Calculated properties

crystal, symmetry, method, B_0 [GPa], expt.
PtCu₂Ir₂, C2/m, PET-OMat-S (machine-learned potential), 226, -
CuNi₃Sr₂Ge₂, P3m1, r²SCAN, 77, -
KBa2CaHf3TaO12, P1, r²SCAN, 151, -
AlScYN₃, P3m1, GGA-PBEsol, 203, -
Pt₃BaO₄, Pm3̄n, r²SCAN, 184, -
Zn₂AuLaSi, Imm2, r²SCAN, 97, -
WTaCN, Pmm2, r²SCAN, 380, -
PdK₂Te₂, Immm, r²SCAN+rVV10, 27, -
PtLa₂N₂, I4/mmm, r²SCAN, 127, -
ScPSe2S2, P-1, r²SCAN+rVV10, 26, -
AgYSb, F4̄3m, r²SCAN+rVV10, 75, -
L10 IrTa, -, GGA-PBEsol, 302, -
yttrium hexaboride (YB₆), Pm3̄m, r²SCAN, 179, "bulk modulus = 165.9 GPa (cubic CaB6-type, 300 K, synchrotron X-ray diffraction in diamond anvil cell)"
GaCuSi₂O₆, R3, SevenNet-l3i5 (machine-learned potential), 165, -
Sn₄Pt₃, R3̄m, r²SCAN, 125, -
Al₂Ru₃Si, Cmmm, r²SCAN, 242, -